Calculated properties

r2SCAN+rVV10 run on alpha-Rb2Te [Pnma] finished: shear modulus G = 5.6 GPa, modulus of elasticity = 14.7 GPa, Poisson coefficient = 0.31, crystal density = 3.68 g cm⁻³, bulk modulus = 12.3 GPa, AU = 0.74; vs lab value: Rb2Te (phase not stated): density 3.62 g/cm³ (pycnometric)
DFT-r2SCAN run on tetragonal Ti4CoSb2 [I4/mcm] finished: shear modulus G = 64.2 GPa, modulus of elasticity = 157 GPa, Poisson coefficient = 0.22, crystal density = 6.36 g cm⁻³, bulk modulus = 94.4 GPa, AU = 0.06
DFT-r2SCAN run on orthorhombic Sc3Ni4Si4 [Immm] finished: shear modulus G = 102 GPa, modulus of elasticity = 249 GPa, Poisson coefficient = 0.23, crystal density = 5.16 g cm⁻³, bulk modulus = 151 GPa, AU = 0.05
r2SCAN+rVV10 run on tetragonal Sr2Nb5O9 [P4/mmm] finished: shear modulus G = 112 GPa, modulus of elasticity = 284 GPa
r2SCAN+rVV10 run on cubic Sb4SiSe8 [F-43m] finished: shear modulus G = 6 GPa, modulus of elasticity = 18 GPa
DFT-r2SCAN run on monoclinic ScHf2 [C2/c] finished: shear modulus G = 57.1 GPa, modulus of elasticity = 141 GPa, Poisson coefficient = 0.24, crystal density = 9.75 g cm⁻³, bulk modulus = 90.0 GPa, AU = 0.01
DFT-r2SCAN run on rhombohedral KLi6BiO6 [R-3m] finished: shear modulus G = 47.4 GPa, modulus of elasticity = 121 GPa, Poisson coefficient = 0.27, crystal density = 4.32 g cm⁻³, bulk modulus = 89.5 GPa, AU = 0.87
DFT-r2SCAN run on double perovskite Ba2LuSbO6 finished: shear modulus G = 94 GPa, modulus of elasticity = 234 GPa
DFT-r2SCAN run on alpha-Ca3Al2N4 finished: shear modulus G = 75.2 GPa, modulus of elasticity = 185 GPa, Poisson coefficient = 0.23, crystal density = 3.13 g cm⁻³, bulk modulus = 112 GPa, AU = 0.30; vs lab value: Ca3Al2N4 (monoclinic, second polymorph): density 3.166 g/cm³ (single crystal, calculated from X-ray cell)
DFT-r2SCAN run on cubic UB12 [Fm-3m] finished: shear modulus G = 234 GPa, modulus of elasticity = 527 GPa, Poisson coefficient = 0.12, crystal density = 5.91 g cm⁻³, bulk modulus = 234 GPa, AU = 0.14; vs lab value: density 5.82 g/cm³ (face-centered cubic, X-ray density), bulk modulus 249 GPa
DFT-r2SCAN run on cubic Si7C [P-43m] finished: shear modulus G = 81.9 GPa, modulus of elasticity = 198 GPa, Poisson coefficient = 0.21, crystal density = 2.50 g cm⁻³, bulk modulus = 113 GPa, AU = 0.23
DFT-r2SCAN run on rhombohedral CuZr2N3 [R3m] finished: shear modulus G = 79 GPa, modulus of elasticity = 209 GPa
DFT-r2SCAN run on half-Heusler TiCoSb [F-43m] finished: shear modulus G = 84.9 GPa, modulus of elasticity = 215 GPa, Poisson coefficient = 0.27, crystal density = 7.57 g cm⁻³, bulk modulus = 154 GPa, AU = 0.11; vs lab value: Young's modulus 196 GPa (half-Heusler, polycrystal, spark plasma sintered, PEM)
DFT-r2SCAN run on monoclinic Hf2Ti2C3 [C2/m] finished: shear modulus G = 151 GPa, modulus of elasticity = 359 GPa, Poisson coefficient = 0.19, crystal density = 8.91 g cm⁻³, bulk modulus = 194 GPa, AU = 0.11
DFT-r2SCAN run on orthorhombic YbPtSi [Pnma] finished: shear modulus G = 51.0 GPa, modulus of elasticity = 135 GPa, Poisson coefficient = 0.32, crystal density = 12 g cm⁻³, bulk modulus = 124 GPa, AU = 0.27
DFT-r2SCAN run on orthorhombic IrAsS [Pca21] finished: shear modulus G = 123 GPa, modulus of elasticity = 300 GPa, Poisson coefficient = 0.23, crystal density = 10.1 g cm⁻³, bulk modulus = 182 GPa, AU = 0.29; vs lab value: IrAsS (pyrite-type derivative): density 10.23 g/cm³ (298 K, X-ray density)